When KV3F9 [Amm2] is calculated with r2SCAN+U, the E_hull is 3 meV/atom, the DOS at the Fermi level is 0.25 per eV per atom, the unrenormalised electronic heat capacity coefficient is 7.7 mJ/(mol K²) and the ρ is 3.15 g/cm^3.
When monoclinic thallium lead plutonium telluride Tl₃PbPu₂Te₆ [C2/m] is calculated with r2SCAN+rVV10, the E_hull is 11 meV/atom, the cohesive energy Ec is 3.53 eV/atom, the DOS at the Fermi level is 0.35 per eV per atom, the unrenormalised electronic heat capacity coefficient is 9.8 mJ/(mol K²), the ρ is 8.15 g/cm^3 and the formation energy per atom including spin-orbit coupling is -0.770 eV/atom.
We ran DFT (r2SCAN) on Sc4InC2Sb [P-6m2] and found that its E_hull is 12 meV/atom, its cohesive energy Ec is 5.31 eV/atom, its DOS at the Fermi level is 0.30 per eV per atom, its unrenormalised electronic heat capacity coefficient is 5.60 mJ/(mol K²), its ρ is 5.00 g/cm^3 and its formation energy per atom including spin-orbit coupling is -0.777 eV/atom.
When rhombohedral neptunium plutonium nitride Np₆PuN₁₂ [R3̄] is calculated with DFT (r2SCAN), the E_hull is 20 meV/atom, the cohesive energy Ec is 5.96 eV/atom, the DOS at the Fermi level is 0.26 per eV per atom, the unrenormalised electronic heat capacity coefficient is 11.4 mJ/(mol K²) and the ρ is 11.67 g/cm^3.
We ran DFT (PBEsol) on Hf2ZrAlC4 [Pmmm] and found that its lowest zone-center optical phonon frequency (negative if imaginary) is 126.1 cm^-1, its coefficient of linear expansion at room temperature averaged over the three principal axes is 7.141 ×10⁻⁶ K⁻¹, its mean Gruneisen parameter ⟨γ⟩ (300 K) is 1.789, its Cp at room temperature is 156.96 J/(mol K) and its entropy (298.15 K) is 153.76 J/(mol K).
We ran PBEsol+DMFT on the tetragonal intermetallic Ti₅Co₃Al₂ (110) surface [P4/mmm] (film 8.1 angstroms in thickness) and found that its electronic specific heat coefficient is 48.63 mJ/(mol K²).
We ran DFT (r2SCAN) on thiospinel Co₂FeS₄ and found that its lattice vibrational entropy at 50 K is 6.3 J/(mol K), its lattice vibrational entropy at 100 K is 32.9 J/(mol K), its lattice vibrational entropy at 200 K is 101.5 J/(mol K), its lattice vibrational entropy at 298 K is 158.2 J/(mol K), its lattice vibrational entropy at 600 K is 270.9 J/(mol K) and its lattice vibrational entropy at 1000 K is 357.7 J/(mol K).
When monoclinic ordered In₂Se₂.₅S₀.₅ [C2/m] is calculated with r2SCAN+rVV10, the E_hull is 65 meV/atom, the cohesive energy Ec is 3.34 eV/atom, the DOS at the Fermi level is 0.008 per eV per atom, the unrenormalised electronic heat capacity coefficient is 0.10 mJ/(mol K²) and the ρ is 5.86 g/cm^3.
We ran PBEsol+DMFT on cubic zinc nickel selenide Zn₅NiSe₈ [F4̄3m] and found that its electronic specific heat coefficient is 32.23 mJ/(mol K²).
When orthorhombic Hf₃GeC [Cmcm] is calculated with DFT (r2SCAN), the E_hull is 6 meV/atom, the cohesive energy Ec is 6.98 eV/atom, the DOS at the Fermi level is 0.45 per eV per atom, the unrenormalised electronic heat capacity coefficient is 5.25 mJ/(mol K²), the ρ is 12.34 g/cm^3 and the formation energy per atom including spin-orbit coupling is -0.870 eV/atom.
When Co2Pd2Cu [I4mm] is calculated with PBEsol+DMFT, the electronic specific heat coefficient is 113.30 mJ/(mol K²).
We ran DFT (r2SCAN) on hexagonal Nb₄AlGeC₂ [P6̄m2] and found that its E_hull is 46 meV/atom, its cohesive energy Ec is 6.64 eV/atom, its DOS at the Fermi level is 0.30 per eV per atom, its unrenormalised electronic heat capacity coefficient is 5.76 mJ/(mol K²) and its ρ is 7.11 g/cm^3.
When orthorhombic lanthanum monogermanide (LaGe) [Cmcm] is calculated with DFT (r2SCAN), the E_hull is 0.0 meV/atom, the cohesive energy Ec is 4.85 eV/atom, the DOS at the Fermi level is 0.63 per eV per atom, the unrenormalised electronic heat capacity coefficient is 2.96 mJ/(mol K²) and the ρ is 6.52 g/cm^3. Measurements on LaGe (Pnma) find a Sommerfeld coefficient of 5 mJ/(mol K²) (from the heat capacity, on a single crystal).
We ran DFT (r2SCAN) on LaMgCu2Ga2 [P-3m1] and found that its E_hull is 53 meV/atom, its cohesive energy Ec is 3.60 eV/atom, its DOS at the Fermi level is 0.55 per eV per atom, its unrenormalised electronic heat capacity coefficient is 7.80 mJ/(mol K²) and its ρ is 6.31 g/cm^3.
We ran PBEsol+DMFT on orthorhombic intermetallic InRuGa [Cmcm] and found that its electronic specific heat coefficient is 2.721 mJ/(mol K²).
When tetragonal calcium manganese iridium germanide Ca₂MnIr₃Ge₄ [P4̄m2] is calculated with DFT (r2SCAN), the E_hull is 71 meV/atom, the cohesive energy Ec is 5.04 eV/atom, the DOS at the Fermi level is 0.55 per eV per atom, the unrenormalised electronic heat capacity coefficient is 13.0 mJ/(mol K²), the ρ is 9.18 g/cm^3 and the formation energy per atom including spin-orbit coupling is -0.601 eV/atom.